DFT-PBEsol gives MgO a unit-cell parameter a of 4.210 Å, a crystal density of 3.588 g/cm³ and a mean nearest-neighbour distance of 2.105 Å. In experiments on it, a = 4.21 Å (rock-salt, 298 K) and the density is 3.6 g/cm³ (periclase, specific gravity).
DFT-PBEsol gives V2AlC MAX phase [P63/mmc] (at 3 GPa) a unit-cell parameter a of 2.863 Å, a cell length c of 12.96 Å, a crystal density of 5.085 g/cm³, a mean nearest-neighbour distance of 2.167 Å, a d_min(V–first shell) of 1.991 Å and a longest V bond length in the first coordination shell of 1.991 Å. As measured, V2AlC (P63/mmc) at ambient pressure has a = 2.911, c = 13.101 Å (single crystal, single-crystal X-ray diffraction) and a density of 4.81 g/cm³ (polycrystal).
DFT-PBEsol predicts that rock-salt SrO [Fm-3m] has a unit-cell parameter a of 5.123 Å, a crystal density of 5.119 g/cm³, a mean nearest-neighbour distance of 2.562 Å and an average distance between O and its 6 nearest neighbours of 2.562 Å. In the lab, it shows a = 5.15 Å (rock salt) and a density of 5.1 g/cm³ (rock-salt).
DFT-PBEsol predicts that LaNi2Si2 [#139] has a unit-cell parameter a of 4.075 Å, a cell length c of 9.556 Å, a crystal density of 6.539 g/cm³ and a mean nearest-neighbour distance of 2.487 Å. In the lab, it shows a = 4.112, c = 9.712 Å (polycrystal, Guinier powder X-ray diffraction).
DFT-PBE gives BiK2Mg2Sb [#99] a unit-cell parameter a of 4.890 Å, a cell length c of 8.414 Å, a crystal density of 3.777 g/cm³ and a mean nearest-neighbour distance of 3.204 Å.
DFT-PBEsol gives Heusler GaNi2Ta a unit-cell parameter a of 5.905 Å, a crystal density of 11.87 g/cm³ and a mean nearest-neighbour distance of 2.557 Å. Measurements on it find a = 5.933 Å (diffraction).
DFT-PBEsol predicts that Ti [#225] has a unit-cell parameter a of 4.056 Å, a crystal density of 4.763 g/cm³, a mean nearest-neighbour distance of 2.868 Å, a d_min(Ti–first shell) of 2.868 Å and a longest Ti bond length in the first coordination shell of 2.868 Å. In experiments on Ti (fcc, Fm-3m), a = 4.116 Å (film, nanostructure, nanocrystalline, ECR plasma sputtered on NaCl, X-ray and electron diffraction). In experiments on Ti (hexagonal, P63/mmc), the density is 4.54 g/cm³.
DFT-PBEsol predicts that sphalerite-type CdSe has a unit-cell parameter a of 6.090 Å, a crystal density of 5.629 g/cm³ and a mean nearest-neighbour distance of 2.637 Å. As measured, it has a = 6.05 Å (cubic, 300 K) and a density of 5.655 g/cm³ (zincblende, 300 K).
DFT-PBEsol predicts that CsNaS [#129] (at 0.5 GPa) has a unit-cell parameter a of 4.711 Å, a cell length c of 7.763 Å, a crystal density of 3.624 g/cm³, a mean nearest-neighbour distance of 3.037 Å, a d_min(Na–first shell) of 2.808 Å and a longest Na bond length in the first coordination shell of 2.808 Å. As measured, CsNaS (P4/nmm) at ambient pressure has a = 4.821, c = 7.856 Å (diffraction).
DFT-PBEsol predicts that hcp Sc [P63/mmc] (at 2 GPa) has a unit-cell parameter a of 3.243 Å, a cell length c of 5.022 Å, a crystal density of 3.264 g/cm³, a mean nearest-neighbour distance of 3.132 Å, a d_min(Sc–first shell) of 3.132 Å and a longest Sc bond length in the first coordination shell of 3.243 Å. Experiment gives Sc (hex, P63/mmc) at ambient pressure a density of 2.99 g/cm³. Experiment gives Sc (α, P63/mmc) at ambient pressure a = 3.309, c = 5.268 Å (298 K).
DFT-PBEsol predicts that zincblende SZn (at 7.5 GPa) has a unit-cell parameter a of 5.219 Å, a crystal density of 4.553 g/cm³, a mean nearest-neighbour distance of 2.260 Å, a d_min(Zn–first shell) of 2.260 Å, a longest Zn bond length in the first coordination shell of 2.260 Å and a (V − V0)/V0 of -7.633 %. Measurements on SZn (cubic, F-43m) at ambient pressure find a density of 4.079 g/cm³ (single crystal, 302 K). Measurements on SZn (β, F-43m) at ambient pressure find a = 5.42 Å.
DFT-PBEsol predicts that N3TiW2 [#187] has a unit-cell parameter a of 2.851 Å, a cell length c of 8.392 Å, a crystal density of 12.86 g/cm³ and a mean nearest-neighbour distance of 2.145 Å.